Computed values

Task: estimate the r²SCAN result for La2CuRuO6 (P21/c).
Answer: calculated band gap 0.0 eV

Experiment gives Na4Se4Sn (tetragonal) a band gap of 2.17 eV (single crystal).
Task: estimate the r²SCAN+rVV10 result for Na4Se4Sn (P-43m, no. 215).
Answer: calculated band gap 0.9 eV

Q: What does GGA-PBE give for OsO2 (P42/mnm) (+3% biaxial strain in the (001) plane, other dimensions held)?
A: The calculated band gap is 0.0 eV.

Q: What does r²SCAN give for ordered Hf0.5Zr1.5Sb (P-4m2, no. 115)?
A: The calculated band gap is 0.0 eV.

Measurements on unstrained CaS (Fm-3m) find a band gap of 4.4 eV (indirect).
Task: estimate the HSE06@PBE result for rock-salt CaS (Fm-3m) (+0.8% biaxial strain in the (001) plane).
Answer: calculated band gap 3.5 eV

Task: estimate the DD-r²SCANH result for LiNa2PS4 (P-42m, no. 111).
Answer: calculated band gap 6.6 eV

As measured, bulk PdCu (Pm-3m) has a band gap of 0 eV (metallic, no gap).
Task: estimate the GGA-PBEsol result for the (110) surface of B2 PdCu (Pm-3m) (10.5 Å film).
Answer: calculated band gap 0.0 eV

Experiment gives CdCl2 (R-3m) a band gap of 6.4 eV (single crystal, near-normal-incidence reflectance).
Task: estimate the LDA (VWN) result for CdCl2 (Pnnm, no. 58).
Answer: calculated band gap 2.4 eV

Task: estimate the HSE result for MgThO3 (R3c).
Answer: calculated band gap 6.2 eV

Task: estimate the HSE result for CoH6La (R-3m, no. 166).
Answer: calculated band gap 3.2 eV

In experiments on unstrained InP (F-43m), the band gap is 1.35 eV (300 K).
Q: What does GW (G₀W₀@PBE) give for zinc-blende InP (F-43m, no. 216) (+2% (110) biaxial strain)?
A: The calculated band gap is 0.9 eV.

Q: What does HSE give for F8ThZr (P-42m, no. 111)?
A: The calculated band gap is 7.9 eV.

Experiment gives Mg0.5Zn0.5O (alloy) a band gap of 4.5 eV (film, metastable solid solution).
Task: estimate the r²SCAN result for MgZnO2 (P3m1) (+2% biaxial strain in the (0001) plane, other dimensions held).
Answer: calculated band gap 2.2 eV

Task: estimate the r²SCAN result for chalcopyrite BeSnAs2 (I-42d).
Answer: calculated band gap 1.0 eV

Task: estimate the DFT-LDA result for LiCuAl (Pnma).
Answer: calculated band gap 0.0 eV

Task: estimate the r²SCAN result for BrLiRb2Te (P4/nmm, no. 129).
Answer: calculated band gap 2.4 eV

Q: What does GGA-PBEsol give for La3YAs4 (Pm-3m)?
A: The calculated band gap is 0.0 eV.

Task: estimate the HSE result for AuLaTe (Pnma, no. 62).
Answer: calculated band gap 0.2 eV

Q: What does HSE give for AgAuBr6Cs2 (I4/mmm, no. 139)?
A: The calculated band gap is 0.9 eV.

Q: What does HSE give for RbBrF6 (R-3m)?
A: The calculated band gap is 5.2 eV.

Q: What does GW (G₀W₀@r²SCAN) give for NO2Si (R3, no. 146)?
A: The calculated band gap is 10.4 eV.

In the lab, CaTe (Fm-3m) shows an optical gap of 4.1 eV.
Q: What does GW (G₀W₀@PBE) give for rock-salt CaTe (Fm-3m, no. 225)?
A: The calculated band gap is 2.7 eV.

Q: What does WC give for CNTiW (P-3m1, no. 164) (+1.5% (0001) biaxial strain, out-of-plane dimension fixed)?
A: The calculated band gap is 0.0 eV.

Q: What does r²SCAN give for TiTaCu3As4 (P-43m)?
A: The calculated band gap is 0.0 eV.